Simulation summary

compound, space group, case, theory, remark, result, expt.
Hf(BH4)4, "P-43m, cubic", -, r²SCAN+rVV10, -, energy above hull (E_hull) 0.0 meV atom⁻¹; cohesive energy 3.50 eV atom⁻¹; mass density 2.09 g/cm³; ΔH_f (incl. SOC) -0.197 eV atom⁻¹, density = 1.85 g/cm³
CsSmCdSe3, Cmcm, -, r²SCAN+D4, -, E_f -1.6 eV atom⁻¹, -
Nb3Pd2, "I4/mmm, tetragonal", -, TPSS, -, electronic density of states near the Fermi level (within about 0.2 eV) 0.752 states/eV per atom, -
CaSc4O6, "Cmcm, orthorhombic", -, r²SCAN, "metallic, and in good metals electrons carry most of the heat", K/μ 1.95; P-wave velocity V_P 8.15 km/s; transverse sound velocity 4.50 km/s; average speed of sound 5.02 km/s; Θ_D 660 K; theoretical minimum κ_L 1.9 W/(m K), -
cubic SrPd2 (110) on top of cubic SiGe (110), -, -, r²SCAN+rVV10, -, shortest film–substrate distance 2.33 angstrom; interfacial dipole -1.10 eV, -
C25H35NO4, "P1, triclinic", -, r²SCAN+rVV10, -, C24 0.0 GPa; C25 1.5 GPa; C26 2.7 GPa; C34 0.0 GPa; C35 -4.2 GPa; C36 -2.7 GPa, -
Nb5Ga2Al, "I4/mcm, tetragonal", -, r²SCAN, -, avg. Bader charge (Nb) 0.46 e; avg. Bader charge (Ga) -0.94 e; avg. Bader charge (Al) -0.41 e, -
TaNb5, "Cmmm, orthorhombic", lattice parameters set to TaMo5 values, HISS, -, lowest ω_opt(Γ) (< 0 if imaginary) 143.8 cm^-1, -
La4GeBiTe2, "P2/m, monoclinic", -, r²SCAN+rVV10, -, CIELAB lightness L* 64; a* -2; b* -1; CIELAB chroma C* 2, -
a-(ZrO2)0.64(TiO2)0.217(Ta2O5)0.086(Al2O3)0.057, -, -, r²SCAN with HSE06's shift, a learned potential made the glass, calculated optical band gap E_g from the Tauc plot 4.575 eV; index of refraction (n) for 633 nm light 2.148, -
Ga2WN4, Pmn21, -, r²SCAN, -, mass density 6.60 g/cm³; formation energy ΔE_cp relative to the most competing phases 194 meV atom⁻¹; cohesive energy 5.07 eV atom⁻¹, -
Cu3Mo2O9, P-1, -, r²SCAN, -, C11 106 GPa; C12 44.6 GPa; C13 44.7 GPa; C22 51.9 GPa; C23 32.6 GPa; C33 135 GPa, -
TaNiGa, F-43m, +2% biaxial strain in the (001) plane, PET-OMat-S (machine-learned potential), -, atomic volume 16 Å³ per atom, -
NaLaSn2Se4, "P2/m, monoclinic", -, HSE, -, calculated VBM–CBM gap 1.4 eV, -
HgSnPo, "P4/nmm, tetragonal", -, r²SCAN+rVV10, -, unscreened plasma energy of the conduction electrons 1.90 eV; smallest eigenvalue of the unscreened plasma frequency tensor 1.83 eV; first (lowest) plasmon energy 12.92 eV; plasmonic figure of merit −ε′/ε″ at 633 nm 0.19; solar absorptivity of the opaque material 35 %; VLT (10 nm film) 16 %, -
BaMg13, "Fm-3c, cubic", -, r²SCAN, -, ε_2 at 3 eV excluding the intraband (Drude) term 4.2; ε_2 at 5 eV excluding the intraband (Drude) term 0.96, -
MgZrTa, "Cmme, orthorhombic", -, r²SCAN, -, number of electrons per f.u. not assigned to any atom 0.02, -
MnGe2F6, C2/c, -, r²SCAN+U+rVV10, -, energy above hull (E_hull) 113 meV atom⁻¹; mass density 3.71 g/cm³, -
BaAg5, "P6/mmm, hexagonal", -, r²SCAN, -, atomic volume 23 Å³ per atom, volume = 21.94 Å³/atom (diffraction)
Au(BF4)F, "P4/n, tetragonal", -, r²SCAN and HSE06, -, wavenumber ν̃ of the most intense IR line 1016 cm^-1; intensity of the strongest IR band 1924 km/mol; ΣI_IR 3226 km/mol; highest polar longitudinal optical phonon frequency 1129 cm^-1, -
HoBi2O4Br, "P4/mmm, tetragonal", 600 K, r²SCAN, -, κ_L 3.2 W/(m K); lattice thermal conductivity κ_l in the absence of isotopic disorder 3.2 W/(m K); κ_lat (grain size 100 nm) 2.7 W/(m K); lattice thermal diffusivity α_L 1.4 mm²/s; volumetric heat capacity at constant volume 2.30 MJ/(m³ K); heat-capacity-weighted anharmonic phonon linewidth as a percentage of frequency 6.3, -
Ti3Nb3B4, "Amm2, orthorhombic", -, r²SCAN, -, C11 358 GPa; C12 135 GPa; C13 130 GPa; C22 410 GPa; C23 126 GPa; C33 380 GPa, -
RbTlPbBr6, P312, -, r²SCAN+rVV10 shifted to the HSE06 gap, -, calculated E_onset − E_g 0.35 eV; energy at which direct absorption first reaches 10 per micrometre 3.37 eV; direct contribution to the absorption coefficient at 589 nm 0.00 per μm; theoretical maximum power conversion efficiency of a 0.5 μm thick solar cell from direct absorption 6.8 %, -
CsKTiF6, "P312, trigonal", lattice parameters set to CsKZrF6 values, r²SCAN+D3(BJ), without LO-TO splitting, top zone-centre optical mode 583 cm^-1, -
Pb3Hg3S4Se2, "P3m1, trigonal", -, r²SCAN, -, calculated VBM–CBM gap 0.4 eV, -
BaTa3Zn5, "P-3m1, trigonal", -, r²SCAN, the magnetic order is undecided, maximum magnetic moment on an individual atom 0.09 μ_B; magnetization 0.02 T; magnitude of the spin polarisation P at the Fermi energy 1 %, -
SrMn2PtTe6, "Pm, monoclinic", -, r²SCAN, -, mass density 6.09 g/cm³; formation energy ΔE_cp relative to the most competing phases 59 meV atom⁻¹; cohesive energy 3.48 eV atom⁻¹; electronic density of states at the Fermi level N(E_F) 0.13 per eV per atom, -
Ni8CuB2, "C2/m, monoclinic", -, r²SCAN, -, EFG tensor eigenvalue V_zz for Cu 0.48 ×10²¹ V/m²; η_Q(Cu) 0.73; abs(C_Q) for Cu 2.55 MHz; Cu NQR frequency ν_NQR (highest line) 1.38 MHz; EFG tensor eigenvalue V_zz for B 0.32 ×10²¹ V/m²; η_Q(B) 0.61, -
ZnCo2Se4, "Fd-3m, cubic", -, r²SCAN, -, E_f -0.5 eV atom⁻¹, -
SrAgSeF, P4/nmm, "(101) surface, ending in Se over AgF, from the bulk band edges", HSE, -, surface electron affinity 3.7 eV, -
AcZnTaO5, "C2/c, monoclinic", -, r²SCAN, -, E_f -3.0 eV atom⁻¹, -
Ba4MnSb3O12, "Im-3m, cubic", -, r²SCAN+U, -, barium 5d density of states at the Fermi energy per eV per barium atom 0.003; manganese 3d density of states at the Fermi energy per eV per manganese atom 0.036; antimony 5s density of states at the Fermi energy per eV per antimony atom 0.18; antimony 5p density of states at the Fermi energy per eV per antimony atom 0.024; oxygen 2p density of states at the Fermi energy per eV per oxygen atom 0.049, -